Calculated properties

| crystal | symmetry | system | functional | remark | highest-frequency Γ mode without LO–TO splitting [cm^-1] | measured |
|---|---|---|---|---|---|---|
| C2H9N4O4As | Cc | at 1.5 GPa | PET-MAD-S 1.6+D3(BJ) (machine-learned potential) | without LO-TO splitting | 3544 | - |
| MgFe3Cr8O16 | P-4m2 | - | r2SCAN+U | without LO-TO splitting | 681 | - |
| Ta$_3$NbCN$_3$ | #6 | - | PBEsol | without LO-TO splitting | 693 | - |
| HfTi$_2$N$_2$ | #71 | P = 7.5 GPa | PBEsol | without LO-TO splitting | 657 | - |
| MgZn4Se2Te3 | R3m | -2% uniaxial strain along [1-100] | r2SCAN | without LO-TO splitting | 307 | - |
| FeMn4 | I4/m | - | MEAM (force field) | not the ground state; without LO-TO splitting | 206 | - |
| Mn$_3$Si | #223 | - | HISS | doubtful; without LO-TO splitting | 367 | - |
| La2CuMnO6 | C2/m | - | r2SCAN+U | without LO-TO splitting | 646 | - |
| Na3Sr3P2Sb | P-62m | - | vdW-DF2 | without LO-TO splitting | 211 | - |
| ferroelectric LiNbO$_3$ | - | - | r2SCAN | without LO-TO splitting | 889 | LiNbO3 (R-3): highest zone-centre phonon = 738 cm⁻¹ (powder, Raman scattering) |
| Rb3K3TeS2Se3 | R3 | +1.5% uniaxial strain along [1-100] | PBEsol | without LO-TO splitting | 357 | - |
| URuGa | #189 | - | r2SCAN | without LO-TO splitting | 241 | - |
| Sr2CdO3 | Imm2 | +2.4% biaxial strain in the (001) plane | SevenNet-l3i5 (machine-learned potential) | without LO-TO splitting | 405 | - |
| ZnMoF$_6$ | #12 | - | r2SCAN+U | has imaginary modes; without LO-TO splitting | 658 | - |
| MnFeSi$_2$O$_6$ | #15 | - | r2SCAN+U | without LO-TO splitting | 1035 | - |
| TePI | #156 | - | LDA | without LO-TO splitting | 318 | - |
| Ca$_3$Ag$_2$Al | #65 | - | PBEsol | without LO-TO splitting | 239 | - |
| rock-salt HoN | - | - | r2SCAN | without LO-TO splitting | 171 | - |
| MnB$_2$O$_4$ | #15 | - | r2SCAN+U | without LO-TO splitting | 1134 | - |
| Sr$_3$S$_2$Se | #164 | - | PET-OMAD-S (machine-learned potential) | without LO-TO splitting | 253 | - |
| V2Co | I4/mcm | - | HSE06 | without LO-TO splitting | 358 | - |
| Ba2FeRuO6 | Fm-3m | - | r2SCAN+U | without LO-TO splitting | 711 | - |
| PbMg4Se5 | Imm2 | - | PET-OMat-S+D3(BJ) (machine-learned potential) | without LO-TO splitting | 311 | - |
| Sr2Au | I4/mmm | - | PBEsol | without LO-TO splitting | 129 | - |